Within PET-OMat-S (machine-learned potential), Pd₄Se (P4̄2₁c) (-2% biaxial strain in the (001) plane) (remark: without LO-TO splitting) is found to have an ω_max(Γ) of 222 cm⁻¹.
Ni₃AgN (Pm3̄m) (-3% biaxial strain in the (001) plane) was studied in PET-OMat-S (machine-learned potential) (remark: without LO-TO splitting), where its ω_max(Γ) equals 605 cm⁻¹.
Pb₂SeTe (P4/mmm) was studied in DFT-PBEsol (remark: without LO-TO splitting), where its ω_max(Γ) equals 89 cm⁻¹.
Within hybrid DFT (HSE06), trirutile magnesium ditantalate (+0.8% uniaxial strain along [110]) (remark: without LO-TO splitting) is found to have an ω_max(Γ) of 898 cm⁻¹.
anhydrite II (anhydrous calcium sulfate) (-0.8% uniaxial strain along [100]) was studied in DFT (r2SCAN) (remark: without LO-TO splitting), where its ω_max(Γ) equals 1155 cm⁻¹. When unstrained CaSO4 (Cmcm) is measured, the highest zone-centre phonon is 1160 cm⁻¹ (Raman).
Ta₃Ag (Pm3̄n) was studied in HSE12 (remark: without LO-TO splitting), where its ω_max(Γ) equals 250 cm⁻¹.
aluminium monotelluride (AlTe) (Fm3̄m) was studied in DFT-PBEsol (remark: without LO-TO splitting), where its ω_max(Γ) equals 150 cm⁻¹.
Within DFT-PBEsol, CuZnGe (F4̄3m) (remark: without LO-TO splitting) is found to have an ω_max(Γ) of 210 cm⁻¹.